Computed values

Crystal, Symmetry, Case, Method, Remark, Result, experimental value
bismuth disulfide, C2/m, -, r²SCAN+rVV10, -, mean atomic volume 24 A^3/atom, -
Ga4 Ge1 Sb2 Te1(101) surface, I-42m, a half-occupied layer of Te termination above Ga, r²SCAN+rVV10, -, surface energy 0.8 J/m^2, -
BiZn2VO6, P-1, -, hybrid DFT (HSE06), -, calculated energy gap 4.0 eV, "band gap = 2.4 eV (powder, diffuse reflectance)"
Fe4 Pd1 W1, F-43m, -, DFT (r2SCAN), -, site-projected magnetic moment of W -1.08 μB; site-projected magnetic moment of Fe 2.51 μB; site-projected magnetic moment of Pd 0.11 μB, -
Ba2ZrO4(001) on top of TiCoSb(100), -, -, r²SCAN+rVV10 with HSE06 band edges, -, hole barrier from Ba2ZrO4 into TiCoSb -2.05 eV; electron barrier from TiCoSb into Ba2ZrO4 1.16 eV, -
As2 Cr1 K3 O8, P-3m1, -, r²SCAN+U shifted to the HSE06 gap, -, long-wavelength index of refraction 1.74; optical permittivity ε_opt 3.04; refractive index at 589 nm 1.77; birefringence in the long-wavelength limit 0.006; birefringence (λ = 589 nm) 0.006; Abbe number (νd) 37, -
Nb1 Ru5, Cmmm, -, DFT (r2SCAN), -, bulk modulus B 294 GPa, -
Ca1 Mo2 O8 Sr1, I-4, -, hybrid DFT (HSE06), -, calculated energy gap 5.0 eV, -
Ag3 Au2 Sr1, P6/mmm, -, DFT (r2SCAN), -, volume-normalized absorption cross section of a small nanosphere in water (400–700 nm) 42 μm²/μm³; volume-normalized absorption cross section of a small nanosphere in water (700–1350 nm) 5.8 μm²/μm³, -
As2 Ba3 O16 P4, C2/c, substitutional Sn impurity at the As site (Sn_As), r²SCAN with HSE06 band edges, further charges may be stable, "zero-phonon energy for electron capture at a centre of charge 0 3.84 eV; relaxation energy for electron capture in charge state 0 1.64 eV; avg. phonon energy (e⁻ capture at q = 0) 63 meV; Huang–Rhys factor S (lower bound, electron capture, q = 0) 26.1; classical barrier for nonradiative electron capture in the 0 charge state 0.74 eV; photoluminescence peak energy for radiative recombination of a conduction-band electron with the defect in charge state 0 2.20 eV", -
La12Ni6Pb, Im-3, -, DFT (r2SCAN), -, shear modulus G 6 GPa; Young's modulus (Y) 17 GPa, -
Ag8In3, C2/m, -, DFT (r2SCAN), -, mean atomic volume 18 A^3/atom, -
perovskite lanthanum tungsten nitride, -, -, DFT (r2SCAN), -, volumetric mass density 9.34 g/cm3; ΔE vs. competing phases -93 meV per atom; E_coh 6.47 eV per atom, -
Cs1 O8 Sb2 Ta1, C2/m, -, TASK, -, absorption edge at α = 10 μm⁻¹ 4.862 eV; 589 nm reflectivity 7.521 %; refractive index at 589 nm 1.756; Im(ñ) at 589 nm 0.000; refractive index at 193 nm 1.970; Im(ñ) at 193 nm 0.754, -
BiGaO3, R3c, electrons, HSE06 with spin–orbit coupling, -, Seebeck coefficient S at room temperature and doping concentration 1e+18 cm⁻³ -538 μV K⁻¹; Seebeck coefficient S at room temperature and doping concentration 1e+19 cm⁻³ -342 μV K⁻¹; Seebeck coefficient S at room temperature and doping concentration 1e+20 cm⁻³ -158 μV K⁻¹; Seebeck coefficient S at room temperature and doping concentration 1e+21 cm⁻³ -43 μV K⁻¹, -
Se3 Ta1 Te1 W1, P3m1, +4.5% shear deformation between [0001] and [1-100], HISS, -, calculated energy gap 0.0 eV, -